We ran r2SCAN+rVV10 on monoclinic SrCl₂·2H₂O (C2/c, No. 15) (remark: without LO-TO splitting) and found that its highest optical phonon frequency at Γ is 3565 cm-1. We ran optB88-vdW on tetragonal PtMoHf₂ (P4/mmm, No. 123) (remark: without LO-TO splitting) and found that its highest optical phonon frequency at Γ is 194 cm-1. When trigonal Al₈P₄As₃Sb (P3m1, No. 156) (under uniaxial strain of -2.25% in the [112̄0] direction) is calculated with SevenNet-0 (machine-learned potential) (remark: without LO-TO splitting), the highest optical phonon frequency at Γ is 415 cm-1. When hexagonal GaPtHf (P6₃/mmc, No. 194) is calculated with MACE-MPA-0 (machine-learned potential) (remark: without LO-TO splitting), the highest optical phonon frequency at Γ is 224 cm-1. When V2O5 (Fdd2) is calculated with r²SCAN (remark: without LO-TO splitting), the highest optical phonon frequency at Γ is 1077 cm-1. Measurements on V2O5 (layered V2O5 (PDF 41-1426), Pmmn) find a highest zone-centre phonon of 996 cm⁻¹ (powder, operando Raman spectroscopy). When Zr6Al2GaC3 (C2/m) (-3% biaxial strain in the (001) plane, other dimensions held) is calculated with PET-OMAD-S (machine-learned potential) (remark: without LO-TO splitting), the highest optical phonon frequency at Γ is 641 cm-1. We ran SevenNet-l3i5 (machine-learned potential) on trigonal AuLaSeSO₈ (P3m1, No. 156) (remark: without LO-TO splitting) and found that its highest optical phonon frequency at Γ is 1043 cm-1. When trigonal Ga₂Tl₂S₃Te (P3m1, No. 156) (under an applied pressure of 1 GPa) is calculated with MACE-MPA-0+D3(BJ) (machine-learned potential) (remark: without LO-TO splitting), the highest optical phonon frequency at Γ is 278 cm-1. When tetragonal Al₃NiRu₂ (P4/mmm, No. 123) is calculated with PET-OMat-S (machine-learned potential) (remark: without LO-TO splitting), the highest optical phonon frequency at Γ is 343 cm-1. When hexagonal K₃As₂Br₉ (P6₃/m, No. 176) is calculated with r2SCAN+rVV10 (remark: has imaginary modes; without LO-TO splitting), the highest optical phonon frequency at Γ is 246 cm-1. When tetragonal CuZrBa (P4/nmm, No. 129) is calculated with HSE (remark: without LO-TO splitting), the highest optical phonon frequency at Γ is 161 cm-1. We ran SevenNet-l3i5 (machine-learned potential) on orthorhombic RuTi₃CN₃ (Pmm2, No. 25) (remark: without LO-TO splitting) and found that its highest optical phonon frequency at Γ is 646 cm-1. We ran r²SCAN on antifluorite Na2S (Fm-3m) (remark: without LO-TO splitting) and found that its highest optical phonon frequency at Γ is 213 cm-1. When rhombohedral GaAgAu₂ (R3̄m, No. 166) is calculated with GGA-PBEsol (remark: without LO-TO splitting), the highest optical phonon frequency at Γ is 185 cm-1. We ran r²SCAN on tetragonal PdTa₈ (I4/mmm, No. 139) (under an applied pressure of 3 GPa) (remark: without LO-TO splitting) and found that its highest optical phonon frequency at Γ is 181 cm-1. When monoclinic SnSr₂SiGe (Pm, No. 6) is calculated with r²SCAN (remark: without LO-TO splitting), the highest optical phonon frequency at Γ is 343 cm-1.